DFT results

## orthorhombic CrO3Pr(101) surface, against: Si
r2SCAN+rVV10 results
remark: 4f levels left out
surface semilocal ionisation energy: 3.12 eV
surface semilocal electron affinity: 0.65 eV

## RaSe4Zn3(10-10) surface in P3121, no. 152
r2SCAN+rVV10 results
remark: about 0.4 eV more on a face of like energy
surface semilocal ionisation energy: 5.50 eV
surface semilocal electron affinity: 3.86 eV

## chalcopyrite ZnSnP2 in I-42d, (101) surface
r2SCAN+rVV10 results
surface semilocal ionisation energy: 4.95 eV
surface semilocal electron affinity: 3.67 eV
experiment: ZnSnP2 (I-42d): surface ionisation energy 5.2 eV; ZnSnP2 (chalcopyrite, I-42d): surface electron affinity 4.25 eV

## rutile O2Sn(110) surface
r2SCAN+rVV10 results
surface semilocal ionisation energy: 8.23 eV
surface semilocal electron affinity: 6.76 eV
experiment: O2Sn (P42/mnm): surface ionisation energy 8.6 eV, surface electron affinity 4.8 eV